Computed values

tetragonal Li2CoP2 (#115) by DFT (r2SCAN) -> formation enthalpy -0.29 eV per atom
Al2AsP (R-3m) by DFT (r2SCAN) -> density of states within about 0.2 eV of the Fermi energy 0.289 states/eV per atom, ⟨v_F⟩ 6.864 10⁵ m/s, Hill-averaged shear modulus G_H 56.19 GPa, Young's modulus (Voigt–Reuss–Hill average) 141.8 GPa, elastic stiffness constant C11 174.2 GPa, elastic stiffness constant C12 65.34 GPa
B4 magnesium selenide, +2% biaxial strain in the (0001) plane by PET-OMat-S+D3(BJ) (machine-learned potential) -> elastic strain energy 4.712 meV per atom, average in-plane stress (σ_xx + σ_yy)/2 (tensile > 0) 1.444 GPa
tetragonal Pt5AgP (#123) by DFT (r2SCAN) -> calculated density 17.04 g/cm^3, decomposition energy ΔE_d (compound minus competing phases) 22 meV per atom, cohesive energy 5.17 eV per atom, D(E_F) 0.72 per eV per atom
BaRh2 (Fd-3m), wavelength: 633, thickness: 10 by DFT (PBEsol) -> chroma C* 16, total solar absorptance of a smooth, flat surface 39 %, visible light transmittance of a film 10 nm thick 27 %, bandwidth of hyperbolic dispersion 0.00 eV, difference in %R between polarizations (λ = 633 nm) 0 points, mean absorption cross section per unit volume of a small sphere in water at wavelengths from 400 to 700 nm 16.8 μm² per μm³
Ti2Ge3O10 (P-421m) by DFT (r2SCAN) -> average volume per atom 9.8 Å³ per atom
Tl2CO3·H2O (C2) by hybrid DFT (HSE06) -> theoretical band-gap energy 3.70 eV
monoclinic Ti2Mn2BeZn (#12) by DFT (r2SCAN) -> calculated density 5.50 g/cm^3, cohesive energy 3.65 eV per atom, D(E_F) 0.70 per eV per atom
rock-salt cesium hydride (#225) by revTPSS -> VRH Poisson's ratio 0.288, longitudinal wave speed c_L in a polycrystal 2.641 km/s, shear sound speed (polycrystalline) 1.440 km/s, θ_D from the mean sound velocity 149.7 K
orthorhombic CuZn(CN)3 (#46) by r2SCAN, of the electrons alone, at long wavelengths -> RI 1.492, linear birefringence 0.163
tetragonal ThPd2 (#139) by PBE, from the Fermi surface -> average unscreened plasma frequency 4.42 eV
tetragonal LiFeP (#129) by DFT (r2SCAN) -> calculated density 3.71 g/cm^3, decomposition energy ΔE_d (compound minus competing phases) -35 meV per atom, cohesive energy 3.81 eV per atom, D(E_F) 0.11 per eV per atom
monoclinic Ta2VRu3 (#12) by DFT (PBE) -> theoretical band-gap energy 0.00 eV
hexagonal LuB3O6 (#173) by DFT (PBE) -> formation enthalpy -2.46 eV per atom
K3SrB5O10 (P-1) by r2SCAN+rVV10 (remark: without LO-TO splitting) -> highest-frequency Γ mode without LO–TO splitting 1502 cm^-1
rhombohedral KCrTe2 (#166) by DFT (r2SCAN) (remark: the magnetic order is undecided) -> max. atomic moment 3.26 Bohr magnetons, volume magnetization μ_0M 0.29 T, energy by which FM order is favored over the best competing order 0.0 meV per magnetic atom
hexagonal Zr6FeAl2 (#189) by DFT (PBEsol) -> theoretical band-gap energy 0.00 eV
monoclinic Hg4TaCl6 (#12) by r2SCAN+rVV10 -> average volume per atom 24.7 Å³ per atom
zinc-blende cadmium telluride by DFT (PBEsol) -> Hill-averaged shear modulus G_H 14.09 GPa, Young's modulus (Voigt–Reuss–Hill average) 37.99 GPa, elastic stiffness constant C11 53.10 GPa, elastic stiffness constant C12 36.03 GPa, elastic stiffness constant C44 19.71 GPa [experimental value: shear modulus 14.2 GPa, Young's modulus 37 GPa (zincblende), C11 53.3 GPa (cubic, single crystal, 300 K, ultrasonic or resonance frequency), C12 36.8 GPa (cubic, single crystal), C44 20.44 GPa (single crystal, 293 K, ultrasonic)]
hexagonal yttrium disilicide by DFT (r2SCAN) -> total solar absorptance of a smooth, flat surface 30 %, plasmonic figure of merit −ε′/ε″ at 633 nm 0.85, power reflection coefficient at 633 nm 71 %, difference in %R between polarizations (λ = 633 nm) 26 points, intermediate principal plasma energy normalized to the largest 1
AuSnF8 (C2/m) by DFT (r2SCAN) -> formation enthalpy -1.76 eV per atom
cubic LiZr2Tc (#225) by anisotropic Eliashberg theory in PBEsol -> critical temperature within the anisotropic Migdal–Eliashberg formalism 2.9 K
rock-salt magnesium sulfide (#225) by LAK -> average volume per atom 17.6 Å³ per atom [experimental value: volume 17.61 Å³/atom (diffraction)]
Lu (P63/mmc) by DFT (r2SCAN) -> resistivity–mean free path product in the basal plane 15.40 10⁻¹⁶ Ω m², ρλ along the c-axis 6.069 10⁻¹⁶ Ω m², VRH Poisson's ratio 0.235, longitudinal wave speed c_L in a polycrystal 2.942 km/s, shear sound speed (polycrystalline) 1.731 km/s, θ_D from the mean sound velocity 186.0 K [experimental value: Poisson's ratio 0.261 (hcp, 300 K), longitudinal speed of sound 2.765 km/s (293 K), transverse speed of sound 1.574 km/s (293 K), Debye temperature 166 K (hcp, calorimetric)]